DFT results

r2SCAN+rVV10 gives Al2GaSe6Sn (C2/c) a G of 11.0 GPa, a tensile modulus of 27.7 GPa, a Poisson's ratio of 0.25, a theoretical density of 4.36 g cm⁻³, a bulk modulus of elasticity of 16.3 GPa and a universal anisotropy of 1.3. r2SCAN+rVV10 predicts that Na2ScBr5 (Cmcm) has a ΔHf of -1.8 eV per atom. r2SCAN meta-GGA gives Al4PdSc (Cmcm) a Pd quadrupolar coupling constant CQ (absolute value) of 68.0 MHz and a highest nuclear quadrupole resonance frequency of palladium of 19.9 MHz. r2SCAN meta-GGA predicts that CsCl-type rhodium aluminide (+2% biaxial strain in the (111) plane) has a lowest q = 0 optical phonon frequency ν_opt (minus sign if imaginary) of 256.6 cm^-1. G0W0+BSE gives RbCuF6 (R-3) an Eb (lowest direct exciton) of 3.817 eV and an energy of the lowest optically active exciton of 2.144 eV. r2SCAN meta-GGA gives HfN3Zr5 (Cmmm) a theoretical density of 7.80 g cm⁻³. r2SCAN meta-GGA gives BiInO6Sn (P4_2nm) an electron eff. mass (ab plane) of 0.18 m_e and a c-axis electron effective mass of 0.16 m_e. r2SCAN meta-GGA gives MgNbNi2Sn2 (R3m) an unscreened plasma frequency of 2.52 eV, a vF,rms of 3.06 ×10⁵ m/s, a bulk resistivity × electron mean free path of 25.3 ×10⁻¹⁶ Ω m², a smallest principal plasma frequency of 1.27 eV, a max. plasma freq. of 2.96 eV and a ρ × λ (best axis) of 19.1 ×10⁻¹⁶ Ω m². rVV10 gives C14H24N2NiO15P4 (C2/c) (-2% biaxial strain in the (001) plane) a volume per atom of 9 Å³/atom. Measurements on unstrained C14H24N2NiO15P4 (C2/c) find a volume of 9.56 Å³/atom (293 K, diffraction). r2SCAN meta-GGA predicts that BaNbO6Te (P-31c) has an EFG Vzz (Ba) of -2.87 ×10²¹ V/m², an EFG asymmetry parameter η at the Ba site of 0.00, a Ba quadrupolar coupling constant CQ (absolute value) of 16.4 MHz, a highest nuclear quadrupole resonance frequency of barium of 8.18 MHz, an EFG Vzz (Nb) of -2.61 ×10²¹ V/m² and an EFG asymmetry parameter η at the Nb site of 0.00. r2SCAN shifted to the HSE06 gap gives Mg2P3Sr2 (C2/m) a b-axis refractive index at 589 nm of 2.96, an index of refraction at 16° to the a-axis for a wavelength of 589 nm of 2.98 and a n (λ = 589 nm, E at 52° to c) of 3.25. r2SCAN meta-GGA predicts that LaMg11Zn (C2/m) has a worst-axis ρ0λ of 27.9 ×10⁻¹⁶ Ω m².